Calculated properties

Crystal  Space group  Case  Method  Remark  Result  experiment
Ga₅AlN₃As₃  P3m1  -  PET-OMAD-S (machine-learned potential)  without LO-TO splitting  highest Γ-point phonon frequency 686 1/cm  -
La₄AuSe₂S  P2/m  -  r²SCAN+rVV10  -  mean atomic volume 28.0 Å3/atom  -
TiSn₇O₁₆  Immm  Nb replacing Ti  r²SCAN with HSE06 band edges  further charges may be stable  ε(+1/0) − E_v 2.62 eV  -
BaSrCu3  P3m1  -  r²SCAN+rVV10  -  energy above the hull (EAH) 20 meV per atom; crystal binding energy relative to isolated atoms 3.33 eV/atom; ρ 4.97 g/cm3  -
C10H16Br4Se  C2/c  -  HSE06  -  calculated band gap 3.83 eV  -
SnSi3As4S4  P1  -  PBE0-1/3  -  calculated band gap 3.07 eV  -
strontium iron arsenide (SrFe₂As₂)  I4/mmm  -  r2SCAN  -  L* (CIELAB colour) 73; CIE 1976 a* coordinate 0.00; CIE b* 2; chroma C* 2  -
1T-titanium disulphide  -  -  r²SCAN+rVV10  -  d_NN(Ti–S) 2.42 Å  -
Ba₂GeSe₄  P2₁/m  at a temperature of 300 K  r²SCAN+rVV10  -  κ_ph ∥ a 0.62 W/(m·K); lattice contribution to the b-axis thermal conductivity 0.68 W/(m·K); c-axis lattice thermal conductivity 0.73 W/(m·K)  -
LaNi₄Sb₂  P4₂/mnm  -  r2SCAN  -  average Bader charge of La 1.42 e; average Bader charge of Ni -0.14 e; average Bader charge of Sb -0.42 e  -
Cu₃MgMn₄O₁₂  Im-3  -  r²SCAN+U shifted to the HSE06 gap  -  coefficient of direct absorption for 589 nm light 0.00 per μm; ideal solar cell efficiency for a 0.5 μm thick absorber with direct absorption only 10.5 %  -
Ca2PtSnO6  P21/c  interstitial H, in the growth that favours it most  r²SCAN with HSE06 band edges  -  energy of defect formation with the Fermi level at the gap centre 1.07 eV  -
Cu2MgSiSeS3  Cm  F on S's site, site 2a at 0.89 0 0.73, in the growth that favours it most  r²SCAN with HSE06 band edges  -  defect formation energy at the valence band maximum (q = +1) 0.89 eV; defect formation energy at the valence band maximum (q = -1) 4.08 eV  -
MnRuIrGe  F-43m  -  r2SCAN  -  d ln μ/d ln V of the magnetic moment μ 0.43; hydrostatic bulk modulus 238 GPa  -
TaRhCoZn  F-43m  -  PET-OMat-S (machine-learned potential)  -  ΔH_f -0.36 eV/atom  -
Cs2Ag2TiS4  P42/mcm  Nb substituting for Ti, 1 in 4  SevenNet-0+D3(BJ) (machine-learned potential)  -  energy of substitution 1.13 eV  -
RhSbSe  P2₁3  -  r2SCAN  -  n(Rh 4d) per atom summed over filled states 8.3; occupied Rh 4d band center relative to the valence band maximum -2.35 eV; n(Sb 5s) per atom summed over filled states 1.7; occupied Sb 5s band center relative to the valence band maximum -9.11 eV; n(Sb 5p) per atom summed over filled states 3.0; occupied Sb 5p band center relative to the valence band maximum -3.11 eV  -
Li₃MgRh₂O₆  C2/m  -  r2SCAN  -  calculated band gap 0.00 eV  -
TiAlN₂(001) [rock salt (100)]/SrSi₆N₈(100) stack  -  -  r²SCAN+rVV10  this method failed a lab check: work of separation  W_sep 2.53 J/m2  -
C₃₂H₃₄Cl₄O₆W₂  P-1  -  HSE06  -  calculated band gap 3.04 eV  -
C15H15FN2OS  Cc  -  r²SCAN+rVV10  -  EFG V_zz (O) -14.4 ×10²¹ V/m²; O quadrupolar asymmetry parameter η_Q 0.50; magnitude of the O quadrupole coupling constant 8.93 MHz; highest NQR transition frequency for O 2.56 MHz; EFG V_zz (S) 17.3 ×10²¹ V/m²; S quadrupolar asymmetry parameter η_Q 0.83  -
PtAl₄Ge₅  P-1  -  r2SCAN  -  E_compound − E_competing phases 2 meV per atom; total density of states (TDOS) at E_F 0.14 per eV per atom  -
AgMgPS2O2  C2  -  SG4  -  calculated smallest direct gap 3.092 eV  -
wurtzite aluminium nitride  P6₃mc  Pt replacing Al  HSE06  -  spectral width of the emission at T = 300 K (h⁺ capture, initial q = -1) 0.53 eV  -
BaSr₂CaTe₄  P2/m  -  r2SCAN  -  low-frequency dielectric constant 11.9  -
CaPtAs2O8  C2/m  +2% biaxial strain in the (001) plane, other dimensions held  r2SCAN  -  softest optical mode frequency at q = 0 (negative if unstable) 74.14 1/cm; average ε_∞ 3.965; n_avg (long-wavelength limit, mean over directions) 1.991  -
Li2O  Fm-3m  -1% uniaxial strain along [001]  HSE06+BSE  -  exciton binding energy (lowest direct state) 0.971 eV; lowest dipole-allowed exciton energy 6.149 eV; 589 nm refractive index with excitonic contributions included 1.827  unstrained Li2O (Fm-3m): refractive index 1.644 (at 589 nm, handbook value)
ordered GeTe₀.₂Se₀.₈  C2/m  -  HSE06 + spin-orbit coupling  -  intrinsic conductivity per relaxation time σ/τ at 300 K along the least conductive axis 0.0025 ×10¹⁸ per Ω m s; intrinsic conductivity per relaxation time σ/τ at 600 K along the least conductive axis 0.21 ×10¹⁸ per Ω m s; intrinsic conductivity per relaxation time σ/τ at 900 K along the least conductive axis 1.3 ×10¹⁸ per Ω m s  -
Ba₂TiRuO₆  P4/mmm  P4/mmm-type order, 33% pairs of dissimilar atoms  HSE06  -  density of electronic states g(E) within roughly 0.4 eV on either side of the Fermi level 0.293 states/eV per atom  -
RbI3O8  P-4  -  r²SCAN+rVV10  -  d_NN(I–O) 1.79 Å; d_NN(Rb–O) 2.72 Å  -
Y₃Mg₃Zn₂Al  P-62m  -  r2SCAN  metallic, and in good metals electrons carry most of the heat  κ_el at 300 K from the Wiedemann–Franz relation 19 W/(m·K); ratio of bulk modulus to shear modulus 1.98; v_l 4.94 km/s; v_t 2.71 km/s; average speed of sound 3.02 km/s; θ_Debye 316 K; lower limit of lattice thermal conductivity 0.71 W/(m·K)  -
AgInS2  R-3m  -  r²SCAN + spin-orbit coupling  -  electronic band gap at the r2SCAN+SOC level 0.40 eV  AgInS2 (chalcopyrite, I-42d): band gap 1.91 eV (300 K, direct, photoconductivity)